a Pourbaix diagram (r2SCAN+U, with tabulated energies of ions and oxides) gives monoclinic double perovskite Lu2NiMnO6 (pH: 7) a ΔG_pbx (pH 7, 1.23 V) of 0.06 eV atom⁻¹, an atomic fraction lost to dissolution or gas evolution at pH 7 and 1.23 V (excluding O and H) of 50 % and a PBR based on oxygen-containing solid products (pH 7, 1.23 V) of 0.6.
a Pourbaix diagram (r2SCAN, with tabulated energies of ions and oxides) predicts that Mg3NiPt2Sn3 (space group I-4m2, No. 119) (pH: 7) has a ΔG_pbx (pH 7, 1.23 V) of 3.92 eV atom⁻¹, an atomic fraction lost to dissolution or gas evolution at pH 7 and 1.23 V (excluding O and H) of 44 % and a PBR based on oxygen-containing solid products (pH 7, 1.23 V) of 1.0.
a Pourbaix diagram (r2SCAN, with tabulated energies of ions and oxides) predicts that MnFeBe4 (space group P-3m1) (pH: 7) has a ΔG_pbx (pH 7, 1.23 V) of 5.21 eV atom⁻¹, an atomic fraction lost to dissolution or gas evolution at pH 7 and 1.23 V (excluding O and H) of 0.0 % and a PBR based on oxygen-containing solid products (pH 7, 1.23 V) of 2.0.
a Pourbaix diagram (r2SCAN+U, with tabulated energies of ions and oxides) predicts that Fe2O3 (space group P-3m1, No. 164) (pH: 7) has a ΔG_pbx (pH 7, 1.23 V) of 0.00 eV atom⁻¹, an atomic fraction lost to dissolution or gas evolution at pH 7 and 1.23 V (excluding O and H) of 0.0 % and a PBR based on oxygen-containing solid products (pH 7, 1.23 V) of 0.0.
a Pourbaix diagram (r2SCAN, with tabulated energies of ions and oxides) predicts that CaAl6 (space group P42/mnm, No. 136) (pH: 7) has a ΔG_pbx (pH 7, 1.23 V) of 8.06 eV atom⁻¹ and an atomic fraction lost to dissolution or gas evolution at pH 7 and 1.23 V (excluding O and H) of 14 %.
a Pourbaix diagram (r2SCAN, with tabulated energies of ions and oxides) predicts that LuFe2B6 (space group Immm, No. 71) (pH: 7) has a ΔG_pbx (pH 7, 1.23 V) of 5.97 eV atom⁻¹, an atomic fraction lost to dissolution or gas evolution at pH 7 and 1.23 V (excluding O and H) of 78 % and a PBR based on oxygen-containing solid products (pH 7, 1.23 V) of 0.6.
a Pourbaix diagram (r2SCAN+rVV10, with tabulated energies of ions and oxides) predicts that LaBi2O4Cl (space group P4/mmm, No. 123) (pH: 7) has a ΔG_pbx (pH 7, 1.23 V) of 0.05 eV atom⁻¹, an atomic fraction lost to dissolution or gas evolution at pH 7 and 1.23 V (excluding O and H) of 50 % and a PBR based on oxygen-containing solid products (pH 7, 1.23 V) of 0.6.
a Pourbaix diagram (r2SCAN, with tabulated energies of ions and oxides) gives MgCu2Al (space group P3m1) (pH: 7) a ΔG_pbx (pH 7, 1.23 V) of 4.19 eV atom⁻¹, an atomic fraction lost to dissolution or gas evolution at pH 7 and 1.23 V (excluding O and H) of 25 % and a PBR based on oxygen-containing solid products (pH 7, 1.23 V) of 1.6.
a Pourbaix diagram (r2SCAN, with tabulated energies of ions and oxides) gives KLa2PaO6 (space group P-3m1) (pH: 7) a ΔG_pbx (pH 7, 1.23 V) of 0.31 eV atom⁻¹, an atomic fraction lost to dissolution or gas evolution at pH 7 and 1.23 V (excluding O and H) of 50 % and a PBR based on oxygen-containing solid products (pH 7, 1.23 V) of 0.5.
a Pourbaix diagram (r2SCAN, with tabulated energies of ions and oxides) predicts that Ag2Cu2Ga6O9 (space group P21/m) (pH: 7) has a ΔG_pbx (pH 7, 1.23 V) of 0.23 eV atom⁻¹, an atomic fraction lost to dissolution or gas evolution at pH 7 and 1.23 V (excluding O and H) of 20 % and a PBR based on oxygen-containing solid products (pH 7, 1.23 V) of 0.9.
a Pourbaix diagram (r2SCAN+rVV10, with tabulated energies of ions and oxides) predicts that Ruddlesden-Popper Sr2TiO4 (pH: 7) has a ΔG_pbx (pH 7, 1.23 V) of 0.34 eV atom⁻¹, an atomic fraction lost to dissolution or gas evolution at pH 7 and 1.23 V (excluding O and H) of 67 % and a PBR based on oxygen-containing solid products (pH 7, 1.23 V) of 0.3.
a Pourbaix diagram (r2SCAN, with tabulated energies of ions and oxides) gives Au2Zn2Sn (space group I4/mmm, No. 139) (pH: 7) a ΔG_pbx (pH 7, 1.23 V) of 2.35 eV atom⁻¹, an atomic fraction lost to dissolution or gas evolution at pH 7 and 1.23 V (excluding O and H) of 40 % and a PBR based on oxygen-containing solid products (pH 7, 1.23 V) of 0.4.